DFT (PBEsol) gives Cr3Ge [Fm-3m] (+1% biaxial strain in the (111) plane) a net magnetization of 0.47 μ_B/atom. r2SCAN meta-GGA predicts that a (0001) slab of Ru [#194] (outermost layer Ru, subsurface Ru) has a surface energy γ̄ (mean of top and bottom surfaces) of 2.54 J/m² and a half the trace of the mean surface stress tensor (tensile positive) of 3.0 N/m. r2SCAN with HSE06 band edges predicts that Bi vacancy in Bi3Ga5O12 [Ia-3d] (in the growth that favours it most) has an E_form at the VBM (q = -1) of 6.26 eV and an E_form at the VBM (q = -3) of 6.79 eV. DFT (PBEsol) predicts that La3As2Se [#71] has a net magnetization of 0.00 μ_B/atom. r2SCAN meta-GGA gives BaPr2Te2F4 [I4/mmm] a V/N of 21.9 A^3/atom. r2SCAN meta-GGA gives Al4NiCe [#63] a V/N of 17.7 A^3/atom. Measurements on Al4NiCe (Cmcm) find a volume of 18.17 Å³/atom (diffraction). r2SCAN meta-GGA predicts that Y3Mg2Rh3Zn [Amm2] has a plasma frequency ωp of 3.46 eV, an rms Fermi velocity ⟨v_F²⟩^(1/2) of 4.35 ×10⁵ m/s, a figure of merit ρ0λ of 19.6 ×10⁻¹⁶ Ω m², a minimum plasma frequency of 3.28 eV, a maximum plasma frequency of 3.58 eV and a resistivity × MFP along the best axis of 17.5 ×10⁻¹⁶ Ω m². r2SCAN+rVV10 predicts that Y5Sb4Te [#71] has a calculated band-gap energy (incl. SOC) of 0.00 eV. r2SCAN with spin–orbit coupling gives mobile electrons in CuY3SiS7 [#173] an absolute Seebeck coefficient S(T = 600 K) at doping level N = 1e+18 cm⁻³ of -605 uV/K, an absolute Seebeck coefficient S(T = 600 K) at doping level N = 1e+19 cm⁻³ of -408 uV/K, an absolute Seebeck coefficient S(T = 600 K) at doping level N = 1e+20 cm⁻³ of -214 uV/K and an absolute Seebeck coefficient S(T = 600 K) at doping level N = 1e+21 cm⁻³ of -42 uV/K. r2SCAN meta-GGA predicts that Pt8Ba2P [#38] has an unscreened Drude plasma frequency ħω_p of 3.19 eV, a minimum principal-axis bare plasma energy ħω_p,min of 2.39 eV, a plasmonic FOM (−Re ε/Im ε) at 633 nm of 0.06, a total solar absorptance of an opaque surface of 41 %, a visible light transmittance of a 10 nm film of 22 % and a width of the energy range where the principal components of Re ε differ in sign of 0.00 eV. GW (G0W0 from PBEsol) gives Zn2K3RbAs2H2 [#6] (-3.6% uniaxial strain along [001], other dimensions held) a calculated bandgap of 2.50 eV. DFT (PBEsol) gives Bi2Mg2La [#164] (wavelength: 633, thickness: 10) a mean absorption cross section per unit volume of a small sphere in water at wavelengths from 400 to 700 nm of 11.3 μm² per μm³, a mean absorption cross section per unit volume of a small sphere in water at wavelengths from 700 to 1350 nm of 5.59 μm² per μm³ and a mean interband contribution to Im ε between 800 and 2500 nm of 10.4.